Formula	Symmetry	Method	Bulk modulus B [GPa]	expt.
YNi4Al intermetallic	Cmmm, no. 65	DFT-r2SCAN	152	-
CaC2S2O6F6	R-3	r2SCAN+rVV10	9	-
Y6IrS5 (yttrium iridium sulfide)	C2/m, no. 12	DFT-r2SCAN	78	-
AgCd3 intermetallic	P-6m2, no. 187	DFT-r2SCAN	68	-
K2RbNaOI2	I4mm, no. 107	SevenNet-l3i5 (machine-learned potential)	14	-
BaZn5 intermetallic	Cmcm, no. 63	DFT-r2SCAN	58	-
Hf3Mn intermetallic	Immm, no. 71	DFT-r2SCAN	131	-
Cu3CoO6 (copper cobalt oxide)	Cmmm, no. 65	r2SCAN+U	183	-
VRuAu intermetallic	P4/nmm, no. 129	DFT-r2SCAN	196	-
BeHgSn2As4 (beryllium mercury tin arsenide)	I-42m, no. 121	MACE-MPA-0 (machine-learned potential)	56	-
MgAu8In2	Immm	DFT-r2SCAN	116	-
C24H30Fe4O14	P-1, no. 2	r2SCAN+rVV10	28	-
CsZnAs (cesium zinc arsenide)	P63/mmc, no. 194	PET-OMAD-S (machine-learned potential)	32	-
VSr2O4I	Pbcm, no. 57	DFT-r2SCAN	60	-
MoCr4Zn intermetallic	F-43m, no. 216	DFT-PBEsol	239	-
LaIrGa2 intermetallic	P21/m, no. 11	DFT-r2SCAN	87	-
In4Ba5Te4S7	Imm2, no. 44	r2SCAN+rVV10	37	-
La4GeSbTe2	P2/m, no. 10	DFT-r2SCAN	56	-
Hf5Pd9P7 (hafnium palladium phosphide)	Amm2, no. 38	DFT-r2SCAN	160	-
Ca3Cd6BiSb2	C2/m	DFT-PBEsol	49	-
Zr7Bi	Fm-3m	DFT-r2SCAN	95	-
TiFeNiAl	F-43m	PET-OMat-S (machine-learned potential)	167	-
rock salt mercuric selenide	Fm-3m, no. 225	DFT-r2SCAN	67	HgSe (zinc blende, F-43m): bulk modulus 51.6 GPa (high-pressure elastic constant measurement)
BaAu3Ga4 intermetallic	P4/mmm, no. 123	DFT-r2SCAN	73	-